Simulation summary

* monoclinic Pb<sub>2</sub>KCl<sub>5</sub> in P2<sub>1</sub>/c, no. 14: DFT-PBEsol (remark: it relaxed far from the starting structure) average volume per atom 26.8 Å^3/atom [experiment: volume 27.44 Å³/atom (diffraction)]
* monoclinic HfK<sub>2</sub>Ge<sub>2</sub>O<sub>7</sub> in C2/c, no. 15: DFT-r2SCAN average volume per atom 14.3 Å^3/atom
* trigonal Bi<sub>2</sub>SrO<sub>6</sub> in P-31m, no. 162: SevenNet-0+D3(BJ) (machine-learned potential) average volume per atom 16.2 Å^3/atom [experiment: volume 15.77 Å³/atom (diffraction)]
* Pd8Si in P4/mmm: DFT-r2SCAN average volume per atom 15.1 Å^3/atom
* tetragonal Pd<sub>8</sub>Pt<sub>4</sub>Zr<sub>3</sub>Hf in I4/mmm, no. 139: DFT-r2SCAN average volume per atom 16.0 Å^3/atom
* NaLiPbGeS4 in I-4: DFT-r2SCAN average volume per atom 22.1 Å^3/atom
* orthorhombic PdSr<sub>2</sub>O<sub>3</sub> in Immm, no. 71: DFT-r2SCAN average volume per atom 15.1 Å^3/atom [experiment: volume 15.10 Å³/atom (diffraction)]
* Li3Ce2PaS6 in C2/m: DFT-r2SCAN average volume per atom 22.1 Å^3/atom
* orthorhombic MoNbTi<sub>2</sub>N<sub>2</sub> in Imm2, no. 44: r²SCAN+D3(BJ)+SOC average volume per atom 12.4 Å^3/atom
* HfZrTa4Mo2C6 in Pm, +0.75% biaxial strain in the (010) plane: DFT-PBEsol average volume per atom 12.3 Å^3/atom
* Mg2ZnIn in P4/mmm: DFT-r2SCAN average volume per atom 20.1 Å^3/atom
* C26H20N2S6 in P-1: r²SCAN+rVV10 average volume per atom 10.7 Å^3/atom
* orthorhombic GaZnSc<sub>3</sub> in Cmcm, no. 63: DFT-r2SCAN average volume per atom 19.8 Å^3/atom
* orthorhombic VMoC in Cmmm, no. 65: PET-MAD-S 1.6 (machine-learned potential) average volume per atom 11.9 Å^3/atom
* tetragonal Ni<sub>2</sub>PtPdGeSi in P4mm, no. 99, -2.4% [110] uniaxial strain: r²SCAN+rVV10 average volume per atom 12.8 Å^3/atom
* InAl3S4 in P63mc, +1% biaxial strain in the (0001) plane: r²SCAN+D3(BJ) average volume per atom 23.0 Å^3/atom
* monoclinic Re<sub>3</sub>HS<sub>4</sub> in C2/m, no. 12: DFT-r2SCAN average volume per atom 19.6 Å^3/atom
* trigonal AlGa<sub>2</sub>Ni<sub>2</sub> in P-3m1, no. 164, +0.5% biaxial strain parallel to (0001): optB86b-vdW average volume per atom 13.8 Å^3/atom
* wurtzite InP in P6<sub>3</sub>mc, no. 186, +1.5% [1-100] uniaxial strain: SCAN+rVV10 average volume per atom 25.5 Å^3/atom [experiment: unstrained InP (F-43m): volume 25.27 Å³/atom (diffraction)]
* Zn2Al3GaO8 in R-3m: DFT-PBEsol average volume per atom 9.7 Å^3/atom
* orthorhombic TiNa<sub>2</sub>Rb<sub>2</sub>Te<sub>4</sub> in C222, no. 21: PET-MAD-S 1.6+D3(BJ) (machine-learned potential) average volume per atom 38.6 Å^3/atom
* Mn2NiIr in I-4m2: DFT-r2SCAN average volume per atom 13.0 Å^3/atom
* trigonal Np<sub>2</sub>InK<sub>3</sub>O<sub>9</sub> in P-3m1, no. 164: DFT-r2SCAN average volume per atom 14.8 Å^3/atom
* rhombohedral RuNi<sub>2</sub>NaO<sub>6</sub> in R3, no. 146: r²SCAN+U average volume per atom 10.3 Å^3/atom